Calculated properties

Within DFT-r2SCAN, KLa(SO4)2·H2O (space group P3221) is found to have a minimum H–O interatomic distance of 0.97 Å, a minimum S–O interatomic distance of 1.47 Å, a minimum La–O interatomic distance of 2.54 Å and a minimum K–O interatomic distance of 2.57 Å.

Within r²SCAN+D3(BJ)-ATM, Mg2SiO4 (space group P-3m1, trigonal) (ε_biax = +1% in the (0001) plane) is found to have an energy difference ΔE with respect to the unstrained lattice of 1.582 meV atom⁻¹ and a mean in-plane normal stress in the tension-positive convention of 2.406 GPa.

In experiments on TlMnBr3 (Pnma), the density is 5.73 g/cm³ (NH4CdCl3 type, 298 K, pycnometry). Within r²SCAN+U+rVV10, TlMnBr3 (space group Pnma, orthorhombic) is found to have an energy above the ground-state hull of 0.0 meV atom⁻¹, a density of 5.86 g cm⁻³ and a heat of formation with spin-orbit effects included of -1.121 eV atom⁻¹.

Within DFT-r2SCAN, PtAu3 (space group C2/m, monoclinic) is found to have a bulk modulus K of 179 GPa.

Within DFT-PBEsol, ordered Mg0.25Cd0.75Te0.25S0.75 (space group Cm, monoclinic) (remark: doubtful) is found to have a static relative permittivity of 9.6.

Within DFT-r2SCAN, Ca2Rh3As (space group R-3m, rhombohedral) is found to have an average Bader volume of Ca of 12.7 Å^3, an average Bader volume of Rh of 20.4 Å^3 and an average Bader volume of As of 18.6 Å^3.

Within DFT-PBEsol, Ag4IrCu (space group I422, tetragonal) is found to have a near-Fermi-level density of states (DOS, window half-width ≈ 0.2 eV) of 0.528 states/eV per atom, a direction-averaged Drude plasma frequency of 3.549 eV, a ħω_p,ab of 3.502 eV, a Drude ħω_p (c-axis component) of 3.641 eV, a ρ × λ (directional average) of 18.42 10⁻¹⁶ Ω m² and an in-plane ρλ product of 18.38 10⁻¹⁶ Ω m².

Within r²SCAN+rVV10, Ni3Sn4 (001)/LaN (100) is found to have a shortest nearest-neighbor distance across the interface of 1.85 Å and an interfacial dipole of 1.98 eV.

Within DFT-r2SCAN, CaRh3SnSi (space group P-6m2, hexagonal) is found to have a lightness in the CIE L*a*b* color space of 83, a color coordinate a* of -1, a CIELAB b* of 13 and a chroma C* of 13.

Mg2CoGa3 (space group Cmcm, orthorhombic) was studied in DFT-r2SCAN, where its stiffness coefficient c44 equals 54.3 GPa, its stiffness coefficient c55 equals 25.5 GPa and its stiffness coefficient c66 equals 55.4 GPa.

Dy3NSe3 (space group Pnma, orthorhombic) was studied in DFT-r2SCAN (remark: 4f levels left out), where its energy above the ground-state hull equals 12 meV atom⁻¹ and its density equals 7.58 g cm⁻³.

Within r²SCAN+rVV10, recoil-free γ-ray resonance absorption by iron-57 in KSrFe2I8 (space group P1, triclinic) is found to have an average Mössbauer isomer shift with respect to α-iron of 0.62 mm/s.

half-Heusler HfIrSb was studied in DFT-r2SCAN, where its bulk modulus K equals 169 GPa.

(In2O3)0.835(SiO2)0.165 glass was studied in DFT-r2SCAN (remark: a learned potential made the glass), where its zero-frequency dielectric constant equals 15.719.

LaAlSb2S6 (space group R3m, rhombohedral) was studied in HSE06+D3(BJ), where its cell volume per atom equals 22.7 Å^3/atom.

Within r²SCAN+rVV10, C14H16N2S4 (space group C2/c, monoclinic) is found to have a cell volume per atom of 10.2 Å^3/atom.

Within DFT-r2SCAN, ScFePd6 (space group Fm-3m, cubic) is found to have an average Bader volume of Sc of 9.6 Å^3, an average Bader volume of Fe of 11.3 Å^3 and an average Bader volume of Pd of 16.6 Å^3.

ThV2O7·2H2O (space group P-1) was studied in DFT-r2SCAN, where its strongest IR peak position equals 742 cm-1, its highest infrared intensity among the vibrational modes equals 2980 km/mol, its infrared intensity sum equals 20410 km/mol and its maximum polar-mode LO frequency ω_LO equals 3707 cm-1.

β-WB (-2.4% strain applied along the [010] axis) was studied in DFT-r2SCAN (remark: without LO-TO splitting), where its top zone-centre optical mode equals 644 cm-1.

Te on Zn's site in Zn4TeSe3 (space group P-43m) was studied in r²SCAN+rVV10 with HSE06 band edges, where its zero-phonon line for electron capture in charge state +1 equals 1.39 eV, its lattice relaxation energy for electron capture by the +1 charge state equals 0.45 eV, its mean energy of the phonons coupled to electron capture by a center of charge +1 equals 19 meV, its HR factor S, lower limit (e⁻ capture, charge state +1) equals 24.1, its classical electron capture barrier for charge state +1 equals 0.50 eV and its PL peak position for radiative electron capture by the +1 charge state equals 0.95 eV.

Within DFT-r2SCAN, a ScFe4Al8(110) slab (space group I4/mmm, tetragonal) (top layer 2 Al, then 2 Al and ScFe2) is found to have a workfunction of 4.51 eV.

P6/mmm TiB2(10-11) on Pnma GeS(100) was studied in r²SCAN+rVV10, where its shortest nearest-neighbor distance across the interface equals 1.83 Å and its interfacial dipole equals 0.14 eV.

CeIrSb (space group Pnma, orthorhombic) was studied in DFT-r2SCAN, where its mean atoms-in-molecules (AIM) charge on Ce equals 1.51 e, its mean atoms-in-molecules (AIM) charge on Ir equals -1.39 e and its mean atoms-in-molecules (AIM) charge on Sb equals -0.12 e.

Within MACE-MPA-0 (machine-learned potential), Mn2Fe2Pd3 (space group Imm2, orthorhombic) is found to have a wavenumber of the lowest-lying optical phonon at the Brillouin zone centre (negative if imaginary) of 62.52 cm-1.

Within r²SCAN+rVV10, FePdSe4 (space group C2/m, monoclinic) is found to have a heat of formation of -0.28 eV atom⁻¹.

Within r²SCAN+rVV10, NaI·H2O (space group Pmma, orthorhombic) is found to have an electron effective mass along [001] of 0.31 m_0, a m_e* along a of 0.36 m_0 and a conduction-band effective mass along b of 0.37 m_0.

Sc2Ge2O7 (space group P43212, tetragonal) was studied in DFT-HSE06, where its calculated electronic band gap equals 5.97 eV.

Sc2ZrCo (space group Cmcm) was studied in DFT-r2SCAN, where its lightness in the CIE L*a*b* color space equals 78, its color coordinate a* equals -2, its CIELAB b* equals 2 and its chroma C* equals 3.

Sr2TiIrO6 (space group C2/m, monoclinic) (at a temperature of 300 K) was studied in DFT-r2SCAN, where its frequency at 50% cumulative lattice thermal conductivity equals 90 cm-1 and its frequency at 90% cumulative lattice thermal conductivity equals 258 cm-1.

Within DFT-r2SCAN, the (01-1) surface of Y3AgO6 (space group P-1) (ending in half a plane of AgO2 over Y) is found to have an outward displacement of the outermost Ag atoms relative to the slab centre of -0.36 Å.

Free holes in Sr2YTaO6 (space group I4/m, tetragonal) was studied in r²SCAN + SOC, where its Seebeck coefficient α for a doping density of 1e+18/cm³ at 900 K equals 913 μV/K, its Seebeck coefficient α for a doping density of 1e+19/cm³ at 900 K equals 715 μV/K, its Seebeck coefficient α for a doping density of 1e+20/cm³ at 900 K equals 516 μV/K and its Seebeck coefficient α for a doping density of 1e+21/cm³ at 900 K equals 318 μV/K.

Experimentally, U2SiO8·2H2O (Fddd) has a volume of 12.83 Å³/atom (diffraction). Within DFT-r2SCAN, soddyite (U2SiO8·2H2O) is found to have a cell volume per atom of 12.7 Å^3/atom.